In experiments on unstrained GaN (P63mc), the volume is 11.52 Å³/atom (diffraction). Calculations on hexagonal GaN ((0001) biaxial strain, ε = -3%) with SevenNet-0 (machine-learned potential) yield a cell volume per atom of 11.3 Å3/atom.

Calculations on NH4InCl4 [I4_1/a] with HSE06+D3 yield a formation energy from the elements of -0.96 eV per atom.

With DFT (r2SCAN), we obtain for MgMn2MoO6 [R3] a cell volume per atom of 10.8 Å3/atom.

With r²SCAN+rVV10, we obtain for La2C2I [C2/m] a calculated density of 5.96 g cm⁻³, an energy above the lowest-energy combination of other phases of 16 meV atom⁻¹, a cohesive energy of the solid of 5.97 eV per atom and a N(EF) of 0.40 per eV per atom.

Calculations on Li3H2 [P-3m1] with DFT (r2SCAN) yield a calculated density of 0.74 g cm⁻³, an energy above the lowest-energy combination of other phases of 38 meV atom⁻¹, a cohesive energy of the solid of 2.22 eV per atom and a N(EF) of 0.10 per eV per atom.

Calculations on RbCoO2 [P4/nmm] with r²SCAN+rVV10 yield a formation energy from the elements of -1.45 eV per atom.

Calculations on BiGaO3 [R3c] with DFT-PBEsol yield a theoretical direct gap Eg^dir of 3.27 eV.

With DFT-PBEsol, we obtain for CaY2Te3Se [Pm] a directional harmonic mean hole mass ⟨1/mh*⟩⁻¹ of 0.298 mₑ, an isotropic shear modulus μ (Hill approximation) of 24.20 GPa, a Young's modulus (Voigt–Reuss–Hill average) of 59.84 GPa, a maximum zone-centre phonon frequency ω_max of the modelled cell of 209.4 cm-1, a formation energy referenced to the P2/m phases of CaY2Te4 and CaY2Se4 of 5.085 meV atom⁻¹ and a polycrystalline Poisson's ratio ν (Hill average) of 0.236.

With GFN1-xTB (tight binding), we obtain for SnTi3S8 [P-4] (remark: doubtful: it relaxed to a cell whose proportions differ from the given one's by over 8%) a lowest optical phonon frequency at Γ (imaginary shown as negative) of 35.27 cm-1.

Measurements on SbSI (Pnma) find a density of 5.33 g/cm³ (308 K, X-ray). With r²SCAN+D4, we obtain for paraelectric SbSI a calculated density of 5.08 g cm⁻³ and an energy above the lowest-energy combination of other phases of -33 meV atom⁻¹.

Calculations on MgAg5Zn4 [C222_1] with DFT (r2SCAN) yield a solar absorption efficiency of a flat surface of 25 %, a negative of the ratio of the real to the imaginary part of the permittivity at 633 nm of 0.76, a R(633 nm) of 75 %, a T_vis (daylight, 10 nm thick film) of 16 %, a polarization-dependent reflectance difference (633 nm) of 4 points and a second-largest principal plasma energy ħω_p as a fraction of the largest of 0.93.

With hybrid DFT (HSE06), we obtain for otavite (CdCO3) [R-3c] a theoretical minimum direct band gap of 5.645 eV.

When LuVO3 (Pnma) is measured, the ordered moment is 1.2 μB (single crystal, for V, single-crystal neutron diffraction and spherical neutron polarimetry). With r²SCAN+rVV10, we obtain for LuVO3 perovskite a maximum atomic magnetic moment μ_max of 1.50 μ_B, a Js of 0.43 T and an energy change from FM to the most stable non-FM ordering of 3.6 meV per magnetic atom.

With PET-OMAD, Reuss's bound at 300 K (on a structure that the potential relaxed and DFT didn't), we obtain for NbOs3 [P63/mmc] a MLIP-predicted bulk modulus (Reuss average) at 300 K of 307 GPa.

Calculations on NbP2 [C2/m] with PET-OMAD yield a (∂P/∂T)_V at 300 K (MLIP) of 2.17 MPa/K.

With r²SCAN, from the optical spectrum, we obtain for CsNb3S6 [P-31m] a Drude plasma frequency of 3.19 eV.